Calculations on Y2VIrRh2 (C2/m) with PBEsol+DMFT yield an electronic heat capacity coefficient γ of 10.116 mJ/(mol K²).
With r2SCAN meta-GGA, we obtain for Sr₄PdZn intermetallic (C2/c) an energy above hull of 67 meV/atom, a cohesive energy of 2.37 eV/atom, a states at Fermi level of 0.72 per eV per atom, an unenhanced Sommerfeld coefficient of 10.20 mJ/(mol K²) and a density of 3.91 g/cm³.
With r²SCAN+rVV10, we obtain for SbAsTe3 (C2/m) an isochoric heat capacity (50 K) of 69.0 J/(mol K), an isochoric heat capacity (100 K) of 104.0 J/(mol K), an isochoric heat capacity (200 K) of 119.0 J/(mol K), an isochoric heat capacity (298 K) of 122.0 J/(mol K), an isochoric heat capacity (600 K) of 124.0 J/(mol K) and an isochoric heat capacity (1000 K) of 124.5 J/(mol K).
Calculations on Sc3Ru3GeP2 (P-62m) with r2SCAN meta-GGA yield an energy above hull of 0.0 meV/atom, a cohesive energy of 5.79 eV/atom, a states at Fermi level of 0.27 per eV per atom, an unenhanced Sommerfeld coefficient of 5.85 mJ/(mol K²) and a density of 6.87 g/cm³.
Calculations on Zr₂MnRu₅Si₂ (zirconium manganese ruthenium silicide) (P4/mbm) with r2SCAN meta-GGA yield an energy above hull of 52 meV/atom, a cohesive energy of 6.19 eV/atom, a states at Fermi level of 0.37 per eV per atom, an unenhanced Sommerfeld coefficient of 8.8 mJ/(mol K²) and a density of 8.79 g/cm³.
With r²SCAN+rVV10, we obtain for BiSeCl (Pnma) a vibrational entropy (50 K) of 22.5 J/(mol K), a vibrational entropy (100 K) of 53.7 J/(mol K), a vibrational entropy (200 K) of 98.1 J/(mol K), a vibrational entropy (298 K) of 126.6 J/(mol K), a vibrational entropy (600 K) of 177.9 J/(mol K) and a vibrational entropy (1000 K) of 216.0 J/(mol K).
With PET-OMAD-S (machine-learned potential), we obtain for MgSO₄ (I4₁/amd) a lowest optical phonon at the zone centre (negative if imaginary) of 89.46 cm⁻¹, a mean linear thermal expansion coefficient at 300 K of 15.41 10⁻⁶/K, a thermal expansion coefficient across the c axis at 300 K of 20.17 10⁻⁶/K, a thermal expansion coefficient along the c axis at 300 K of 5.905 10⁻⁶/K, a mean Grüneisen parameter at 300 K of 1.491 and a heat capacity at constant pressure at 300 K of 100.44 J/(mol K). Experimentally, MgSO4 (Cmcm) has a linear thermal expansion coefficient of 12.5 10⁻⁶/K (300 K, neutron powder diffraction) and a linear thermal expansion coefficient of 24.3 10⁻⁶/K (along c, 300 K, neutron powder diffraction). Experimentally, MgSO4 (phase not stated) has a heat capacity of 96.5 J/(mol K) (298 K).
With r²SCAN, harmonic, at constant volume, we obtain for KHf2N3 (I4/mmm) a harmonic heat capacity at 298 K by r2SCAN of 118.2 J/(mol K).
With r2SCAN meta-GGA, we obtain for SmZn₃ intermetallic (Pnma) an energy above hull of 0.0 meV/atom, a states at Fermi level of 0.48 per eV per atom, an unenhanced Sommerfeld coefficient of 4.52 mJ/(mol K²) and a density of 7.69 g/cm³.
Calculations on Rb₂Cd(SeO₃)₂ (R3̄m) with r2SCAN meta-GGA yield an isochoric heat capacity (50 K) of 79 J/(mol K), an isochoric heat capacity (100 K) of 140 J/(mol K), an isochoric heat capacity (200 K) of 195 J/(mol K), an isochoric heat capacity (298 K) of 223 J/(mol K), an isochoric heat capacity (600 K) of 257 J/(mol K) and an isochoric heat capacity (1000 K) of 267 J/(mol K).
With r2SCAN meta-GGA, we obtain for Ba₂Sc₂O₅ (barium scandium oxide) (P4/mmm) an isochoric heat capacity (50 K) of 42.3 J/(mol K), an isochoric heat capacity (100 K) of 94.5 J/(mol K), an isochoric heat capacity (200 K) of 159.3 J/(mol K), an isochoric heat capacity (298 K) of 187.2 J/(mol K), an isochoric heat capacity (600 K) of 213.3 J/(mol K) and an isochoric heat capacity (1000 K) of 220.5 J/(mol K).
With r2SCAN meta-GGA, we obtain for In₁₄GaBi intermetallic (P4/mmm) a cohesive energy of 2.39 eV/atom, a states at Fermi level of 0.43 per eV per atom, an unenhanced Sommerfeld coefficient of 16.2 mJ/(mol K²), a density of 7.43 g/cm³ and a formation energy with spin-orbit coupling of 0.032 eV/atom.
Calculations on Ti2Mg (I4/mmm) with PBEsol+DMFT yield an electronic heat capacity coefficient γ of 5.709 mJ/(mol K²).
With PBEsol+DMFT, we obtain for Sr₃RuO₅ (strontium ruthenium oxide) (Immm) an electronic heat capacity coefficient γ of 50.229 mJ/(mol K²).
With PBEsol+DMFT, we obtain for LaNbAl₄ intermetallic (F4̄3m) (on the lattice of ScNbAl4) an electronic heat capacity coefficient γ of 4.266 mJ/(mol K²).
With PBEsol+DMFT, we obtain for VMoN₂ (vanadium molybdenum nitride) (Pmm2) an electronic heat capacity coefficient γ of 5.924 mJ/(mol K²).
With r2SCAN meta-GGA, we obtain for TaCrGe (tantalum chromium germanide) (Pnma) an energy above hull of 0.0 meV/atom, a cohesive energy of 5.35 eV/atom, a states at Fermi level of 0.20 per eV per atom, an unenhanced Sommerfeld coefficient of 1.41 mJ/(mol K²), a density of 11.12 g/cm³ and a formation energy with spin-orbit coupling of -0.246 eV/atom.
Calculations on LaRhIn intermetallic (P6̄2m) with r2SCAN meta-GGA yield an energy above hull of 14 meV/atom, a cohesive energy of 4.73 eV/atom, a states at Fermi level of 0.77 per eV per atom, an unenhanced Sommerfeld coefficient of 5.43 mJ/(mol K²) and a density of 8.49 g/cm³.
With r2SCAN meta-GGA, we obtain for Zr₂ZnGa₃ intermetallic (Fmmm) an energy above hull of 48 meV/atom, a cohesive energy of 4.12 eV/atom, a states at Fermi level of 0.28 per eV per atom, an unenhanced Sommerfeld coefficient of 3.96 mJ/(mol K²) and a density of 7.34 g/cm³.
Calculations on Ta₂NbAu intermetallic (Cmmm) with r2SCAN meta-GGA yield an energy above hull of 70 meV/atom, a cohesive energy of 6.50 eV/atom, a states at Fermi level of 0.70 per eV per atom, an unenhanced Sommerfeld coefficient of 6.56 mJ/(mol K²), a density of 15.28 g/cm³ and a formation energy with spin-orbit coupling of -0.069 eV/atom.
With r2SCAN meta-GGA, we obtain for BaAu3Ge (P4/nmm) an energy above hull of 0.0 meV/atom, a cohesive energy of 3.82 eV/atom, a states at Fermi level of 0.49 per eV per atom, an unenhanced Sommerfeld coefficient of 5.80 mJ/(mol K²), a density of 11.32 g/cm³ and a formation energy with spin-orbit coupling of -0.578 eV/atom.
Calculations on MnGa₂SbO₈ (Cmmm) (at 10 GPa) with PBEsol+DMFT yield an electronic heat capacity coefficient γ of 16.90 mJ/(mol K²).
Calculations on VCrNi₁₄ intermetallic (P4/mmm) with r2SCAN meta-GGA yield an energy above hull of 29 meV/atom, a cohesive energy of 4.61 eV/atom, a states at Fermi level of 1.27 per eV per atom, an unenhanced Sommerfeld coefficient of 48.0 mJ/(mol K²) and a density of 8.94 g/cm³.
Calculations on Ti₂NbAl₅ intermetallic (I4/mmm) with r2SCAN meta-GGA yield an energy above hull of 29 meV/atom, a cohesive energy of 4.65 eV/atom, a states at Fermi level of 0.61 per eV per atom, an unenhanced Sommerfeld coefficient of 11.52 mJ/(mol K²) and a density of 4.23 g/cm³.